Calculated properties

AgBr2C4O2 in P2_1/c, #14 | DFT-HSE06 | calculated minimum direct band gap: 4.14 eV | calculated SOC-corrected band gap: 4.00 eV
Mg2N3Ta in Cmc2_1, #36, electrons | r2SCAN + SOC | thermopower at 300 K for a doping level of 1e+18 cm⁻³: -530 uV/K | thermopower at 300 K for a doping level of 1e+19 cm⁻³: -334 uV/K | thermopower at 300 K for a doping level of 1e+20 cm⁻³: -158 uV/K | thermopower at 300 K for a doping level of 1e+21 cm⁻³: -65 uV/K
AgNbNi4 in F-43m, #216 | MACE-MPA-0 (machine-learned potential) | incompressibility: 208 GPa
Cl3Ga in C2/m, #12 | r2SCAN+rVV10 shifted to the HSE06 gap | static refractive index n(0): 1.70 | ion-clamped dielectric constant: 2.88 | real part of the complex refractive index at 589 nm: 1.72 | long-wavelength refractive-index anisotropy: 0.073 | double refraction for 589 nm light: 0.078 | Abbe value: 40
TmIr3B2 in P6/mmm | r2SCAN + SOC (remark: The undoped crystal's own electrons and holes change the coefficient by 10 μV/K or more up to 10²¹ per cm³ at 300 K, up to 10²¹ at 600 K and up to 10²¹ at 900 K, and the second set's often at heavier doping and lower temperature too. Those values, of which some even have their sign reversed, hang on the overlap, and on giving electrons and holes the same relaxation time. r2SCAN can close a real gap. In the DFT code and without spin-orbit coupling, HSE06 gives these bands no gap) | thermoelectric power of the undoped crystal at 300 K: -11 uV/K | thermoelectric power of the undoped crystal at 600 K: -21 uV/K | thermoelectric power of the undoped crystal at 900 K: -29 uV/K
CdFHO in P2_12_12_1, #19 | DFT-r2SCAN | 4d-projected electron count per Cd site in the occupied bands: 9.9 | DOS-weighted average of E − E_VBM over occupied Cd 4d states: -5.82 eV | 2p-projected electron count per O site in the occupied bands: 5.2 | DOS-weighted average of E − E_VBM over occupied O 2p states: -2.62 eV | 1s-projected electron count per H site in the occupied bands: 0.3 | DOS-weighted average of E − E_VBM over occupied H 1s states: -5.37 eV
Au(111) on HfO2(001) (baddeleyite structure) | r2SCAN+rVV10 with HSE06 band edges | Schottky barrier to the conduction band: 2.20 eV; vs experiment: Au on HfO2: Schottky barrier for electrons 3.7 eV (film, internal photoemission)
LiO2Sc in R-3m, #166 | DFT-r2SCAN | V/N: 12 Å³ per atom
CaCoN in P4_2/mmc, #131, at 600 K | DFT-r2SCAN | median heat-carrier speed in the least thermally conductive direction: 2.0 km/s | τ_median of heat carriers along the axis of smallest κ: 8.0 ps
CaPd4 in Imma, #74 | DFT-r2SCAN | calcium 3d density of states at the Fermi energy per eV per calcium atom: 0.13 | palladium 4d density of states at the Fermi energy per eV per palladium atom: 0.79
enargite-type Cu3S4Sb, iodine at the sulfur position (I_S) (site 3 of 3), 1 in 16 | r2SCAN+D4+SOC (remark: doubtful: it includes the strain energy of another functional's geometry) | substitution energy: 0.8 eV
KO(111) [Cmce] covered by In6WO12(0001) [R-3] | r2SCAN+rVV10 | ideal work of separation: 0.48 J/m^2 | minimum atom–atom distance between film and substrate: 2.64 Å | interfacial dipole: 2.11 eV
AlCu2Y in Fm-3m, #225 | DFT-r2SCAN | closest Cu–Al contact distance: 2.78 Å | closest Y–Cu contact distance: 2.78 Å
HfNb2Zn6 in R-3m, #166 | DFT-r2SCAN | ⟨ε2^inter⟩ (800–2500 nm): 29
Se3Y in Cmcm, #63 | r2SCAN+D4 | calculated energy gap: 0.0 eV
Br4Cl2Pb3 in P-3m1, #164, on the lattice of Sn3Cl2Br4 | HSE12s | calculated energy gap: 3.5 eV
PbSnTe2 in R-3m | HSE06 + SOC | σ/τ (undoped, 300 K): 0.30 ×10¹⁸ per Ω m s | σ/τ (undoped, 600 K): 1.7 ×10¹⁸ per Ω m s | σ/τ (undoped, 900 K): 4.7 ×10¹⁸ per Ω m s
Li5ScSn6 in P2/m, #10 | DFT-r2SCAN | real part of the relative permittivity at 633 nm: -15 | imaginary part of the relative permittivity at 633 nm: 23
Co3NiCu4 in Fmm2 | EAM (force field) | V/N: 11 Å³ per atom
C8H10K2N2Zn in C2/c, #15 | r2SCAN+rVV10 | magnitude of the N quadrupole coupling constant: 3.72 MHz | highest zero-field quadrupole resonance frequency of the N nuclei: 2.86 MHz
Ca4GeN4 in P2_1/c, #14, lithium at the calcium position (Li_Ca), site 4e at 0.42 0.24 0.46 | r2SCAN with HSE06 band edges | E(0/3+) - E_VBM: 0.65 eV | E_CBM - E(0/3+): 1.81 eV | E(−/0) - E_VBM: 0.68 eV | E_CBM - E(−/0): 1.78 eV
GeO2 in Ama2 | optB88-vdW | calculated minimum direct band gap: 3.803 eV; vs experiment: GeO2 (rutile, P42/mnm): band gap 4.68 eV (10 K, optical absorption)
F3NNd2 in C2/m, #12 | DFT-r2SCAN | V/N: 16 Å³ per atom
Ca3Cu6O32P8 in P1, #1 | DFT-r2SCAN | saturation magnetization: 0.027 T | spin polarization P at the Fermi energy: -20 %
BBaRu in P4/nmm, #129 | DFT-r2SCAN (remark: the magnetic order is undecided) | net magnetization: 0.2 Bohr magnetons per atom
AlNbPd in I4mm, #107 | DFT-r2SCAN | 4d-projected electron count per Nb site in the occupied bands: 4.3 | Nb 4d-band center vs. EF (occupied states): -2.23 eV | 4d-projected electron count per Pd site in the occupied bands: 9.3 | Pd 4d-band center vs. EF (occupied states): -4.02 eV | 3p-projected electron count per Al site in the occupied bands: 2.2 | Al 3p-band center vs. EF (occupied states): -3.84 eV
Fe2Rh9Ir in P4/mmm | DFT-r2SCAN | shear modulus μ: 140 GPa | modulus of elasticity: 357 GPa | Poisson's coefficient ν: 0.27 | density: 12.5 g cm⁻³ | bulk modulus −V(∂P/∂V): 261 GPa | universal elastic anisotropy index: 0.42
O11P3RuSi in R-3c, #167 | DFT-r2SCAN | ⟨q_Bader⟩(Ru): 1.76 e | ⟨q_Bader⟩(Si): 3.37 e | ⟨q_Bader⟩(P): 3.88 e | ⟨q_Bader⟩(O): -1.53 e
PbAcO2Br in I4mm | r2SCAN+rVV10 | energy above hull (E_hull): 23 meV per atom | cohesive energy: 5.32 eV/atom | density: 8.05 g cm⁻³ | E_form (SOC): -2.439 eV/atom
Pr3Tl5 in Cmcm, (111) surface, ending in Tl over Tl and Pr | DFT-r2SCAN | γ_surf: 0.8 J/m^2
BGaO4Pb in Pnma, #62, at 300 K | DFT-r2SCAN | median phonon MFP for thermal transport: 32 nm | median group velocity of heat-carrying phonons: 2.1 km/s | median relaxation time τ of the heat carriers: 15 ps
CuZn2AlSe4 in I-42m, Se vacancy | DD-RSH-CAM | E(0/2+) - E_VBM: 1.33 eV | E_CBM - E(0/2+): 1.66 eV | E(−/0) - E_VBM: 2.42 eV | E_CBM - E(−/0): 0.57 eV | E(2−/−) - E_VBM: 2.80 eV | E_CBM - E(2−/−): 0.19 eV